r2SCAN+U gives nickel orthovanadate (Ni₃V₂O₈) (#64) a mean linear expansion coefficient α at 100 K of 2.4 ppm/K, a mean linear expansion coefficient α at 200 K of 5.5 ppm/K, a mean linear expansion coefficient α at 300 K of 7.1 ppm/K, a mean linear expansion coefficient α at 400 K of 7.9 ppm/K, a mean linear expansion coefficient α at 500 K of 8.3 ppm/K and a mean linear expansion coefficient α at 700 K of 8.8 ppm/K. When Ni3V2O8 (Cmce) is measured, the linear thermal expansion coefficient is 8 10⁻⁶/K (295 K).